Ba4P2O [I4/mmm] was studied in r2SCAN+rVV10, where its calculated Eg equals 0.92 eV. BaMg2Ge2 [#139] was studied in WC, where its calculated Eg equals 0.00 eV. Sc3Zn2Ga [#164] ((0001) in-plane biaxial strain of +1.6%, no out-of-plane cell relaxation) was studied in HSEsol+SOC, where its calculated Eg equals 0.00 eV. Within HSE06, Na4Ga3Si3O12Cl [#218] is found to have a calculated Eg of 6.02 eV. Within HSE06, orthorhombic PdS2 [Pbca] is found to have a calculated Eg of 0.86 eV. In the lab, it shows a band gap of 0.8 eV (powder, upper end of quoted experimental range 0.7-0.8 eV). Within HSE06, barium cyanamide [#62] is found to have a calculated Eg of 4.43 eV. K2TlNpBr6 [#14] was studied in r2SCAN+U, where its calculated Eg equals 2.78 eV. Li3Ga [Fm-3m] (at 3 GPa) was studied in HSE06, where its calculated Eg equals 0.00 eV. Rb2RuCl5 [#123] was studied in HSE06, where its calculated Eg equals 1.34 eV. Within HSE06, C12H12EuNaO12 [#20] is found to have a calculated Eg of 2.29 eV. TlV4O8 [#8] was studied in r2SCAN+U, where its calculated Eg equals 0.42 eV. Within r2SCAN+D3(BJ), a sheet of HfZrS2Se2 [Cm] (3 layers) is found to have a calculated Eg of 1.01 eV. HoZrSb [#139] was studied in r2SCAN+rVV10 (remark: 4f levels left out), where its calculated Eg equals 0.00 eV. ordered Hg0.2Zn0.8Se0.4Te0.6 [#160] was studied in r2SCAN, where its calculated Eg equals 0.19 eV. Sr3Cu2Sc2O5Se2 [I4/mmm] was studied in HSE06, where its calculated Eg equals 2.75 eV. In the lab, it shows a band gap of 2.9 eV. Within HSE06, Ca3Ce2ThN6 [#12] is found to have a calculated Eg of 2.35 eV. CoCl2·6H2O [#12] was studied in HSE06, where its calculated Eg equals 4.97 eV. Li2ZnGeTe4 [#82] was studied in HISS, where its calculated Eg equals 2.06 eV. SnPb3O6 [#146] was studied in optPBE-vdW, where its calculated Eg equals 1.55 eV. Er3InS6 [Pnnm] was studied in HSE06 (remark: 4f levels left out), where its calculated Eg equals 1.83 eV. Within HSE06, Ag6InO8Cl [#225] is found to have a calculated Eg of 0.00 eV. Within HSEsol, ZnGaSnBi3 [#44] (applied [001]–[100] shear of +2.25%) is found to have a calculated Eg of 0.00 eV. FeCoP [#129] was studied in HSE06, where its calculated Eg equals 0.00 eV. Within r2SCAN, CoAu3 [#221] (remark: not the ground state) is found to have a calculated Eg of 0.00 eV. Ba4SiAs4 [#137] was studied in HSE06, where its calculated Eg equals 0.87 eV. Within r2SCAN+rVV10, Cs3NdAc2Se6 [#12] (remark: 4f levels left out) is found to have a calculated Eg of 2.50 eV. CsLaCdTe3 [#63] was studied in HSE06, where its calculated Eg equals 2.41 eV. Within HSE06, NiPdF6 [#225] is found to have a calculated Eg of 2.90 eV. Within HSE06, a random alloy of FeInO3 [R-3c] is found to have a calculated Eg of 3.52 eV. Within HSE06, AgSeS [#10] is found to have a calculated Eg of 0.00 eV. Sr3Ti2MoO9 [#12] was studied in r2SCAN+U, where its calculated Eg equals 0.56 eV. Cs3Rb3Zn2O5 [#8] was studied in HSE06, where its calculated Eg equals 2.96 eV.